Computed values

| formula | space group | case | measured | functional | remark | result |
|---|---|---|---|---|---|---|
| LaPdGa2Si | Imm2 | - | - | r2SCAN | - | bulk modulus 102 GPa |
| VLiOF4 | P21/c, No. 14 | - | - | r2SCAN | - | energy above hull 0.0 meV/atom; cohesive energy 4.80 eV/atom; density 3.17 g/cm³ |
| ZnAg2GeTe4 | I-4, No. 82 | - | - | HSE06+D3 | - | calculated least direct gap 1.05 eV; density 6.17 g/cm³; energy above competing phases 20 meV/atom |
| KRb4Cs3Cl8 | R-3m, No. 166 | - | - | r2SCAN+rVV10 | - | electrons per atom (filled shells, Cl 3p) 5.8; band centre from the valence band top (filled shells, Cl 3p) -0.33 eV |
| RuNiLi4O6 | C2, No. 5 | - | - | r2SCAN | - | Neel temperature 131 K; mean field temperature 253 K; magnon bandwidth 131 meV; fastest magnon speed 16 km/s; slowest magnon speed 5.5 km/s |
| Heusler HfPd2Sn | Fm-3m | -1.6% biaxial strain in the (001) plane | - | LDA | - | volume 16.9 Å³/atom |
| orthorhombic calcium metaplumbate | - | - | - | r2SCAN | - | energy above hull 17 meV/atom; cohesive energy 4.63 eV/atom; density 7.17 g/cm³; formation energy with spin-orbit coupling -1.897 eV/atom |
| CaCl2-type platinum(IV) oxide | - | - | - | r2SCAN | - | static dielectric constant 15.1 |
| InKS | P21/m, No. 11 | +2% biaxial strain in the (001) plane | - | PBEsol | - | lowest optical phonon at the zone centre (negative if imaginary) 49.35 cm⁻¹; mean electronic relative permittivity 7.104; long-wavelength refractive index (mean over directions) 2.665 |
| GaPt12Hf3 | P4/mmm, No. 123 | - | - | r2SCAN | metallic, and in good metals electrons carry most of the heat | bulk over shear modulus 2.47; longitudinal sound speed 4.42 km/s; transverse sound speed 2.26 km/s; mean sound speed 2.54 km/s; Debye temperature 301 K; minimum lattice thermal conductivity 0.79 W/(m K) |
| TiZrSi2O8 | Immm, No. 71 | - | - | r2SCAN | - | density 4.601 g/cm³; mean distance to the nearest neighbour 1.836 Å; lattice constant a 5.764 Å; lattice constant b 6.276 Å; lattice constant c 6.449 Å; mean distance from the Si site to its 6 nearest neighbours 1.824 Å |
| Ga3PtSr | Cmcm, No. 63 | - | - | r2SCAN | - | volume 20.1 Å³/atom |
| ZrRb2As2S6 | P-3, No. 147 | - | - | r2SCAN+rVV10 | - | quadrupole coupling size (Zr) 3.37 MHz; highest NQR line (Zr) 1.01 MHz; field gradient Vzz (As) -18.2 ×10²¹ V/m²; field gradient's asymmetry (As) 0.00; quadrupole coupling size (As) 137 MHz; highest NQR line (As) 68.4 MHz |
| ZnCo2Nb2 | P4/mbm, No. 127 | - | - | r2SCAN | - | formation energy -0.08 eV/atom |
| WTi3 | Cmcm, No. 63 | - | - | r2SCAN | - | net magnetic moment 0.00 μB/atom |
| Ag2B2SeS3 | C2 | (001) surface, ending in S over B, from the bulk band edges | - | HSE06 | - | surface ionization energy 6.31 eV |
| double perovskite NbLuSr2O6 | - | - | - | r2SCAN | - | hole mass (along b) 2.4 m_e; hole mass (at 12° from c) 2.4 m_e; hole mass (at 12° from the normal to the bc plane) 3.4 m_e |
| Ga2Ge4O11 | P-1, No. 2 | - | - | DD-RSH-CAM with spin-orbit coupling | - | calculated excess of the least direct gap over the band gap by DD-RSH-CAM 0.00 eV |
| NiCs3Cl7 | P4/mbm, No. 127 | - | - | r2SCAN+U+rVV10 | - | field gradient Vzz (Ni) -2.52 ×10²¹ V/m²; field gradient's asymmetry (Ni) 0.04; quadrupole coupling size (Ni) 9.87 MHz; highest NQR line (Ni) 4.94 MHz |
| Y4CTe3 | Cmmm, No. 65 | - | - | r2SCAN+rVV10 | - | colour CIELAB (L*) 61; colour CIELAB (a*) 2; colour CIELAB (b*) 5; colour CIELAB (C*) 5 |
| Sr2GdMoO6 | P21/c | - | - | r2SCAN+U | - | electron density of states mass 3.7 m_e; effective density of conduction states at 300 K 1.8e+20 per cm³; distance to the next conduction band of its spin 0.00 eV; hole mass 6.5 m_e; hole density of states mass 9.2 m_e; effective density of valence states at 300 K 7e+20 per cm³ |
| germanium monosulfide | Imm2, No. 44 | - | GeS (Pnma): electronic permittivity 14.8 (along c) | r2SCAN+rVV10 and r2SCAN | - | strongest Raman line 245 cm-1; strongest Raman line percent of area 46; strongest Raman line efficiency 8300 ×10⁻⁹ per cm per sr; total Raman efficiency 18000 ×10⁻⁹ per cm per sr; mean electronic permittivity 8.06 |
| C9H18N4O5 | P21, No. 4 | - | - | r2SCAN+rVV10 | - | volume 8.2 Å³/atom |
| Cu2Al2Te3S | C2 | Te vacancy, site 2a at 0 0.73 0 | - | HSE06 | further charges may be stable | transition level above valence band (+2/0) 0.39 eV; transition level below conduction band (+2/0) 1.67 eV; transition level above valence band (0/-1) 1.37 eV; transition level below conduction band (0/-1) 0.69 eV; transition level above valence band (-1/-2) 1.49 eV; transition level below conduction band (-1/-2) 0.57 eV |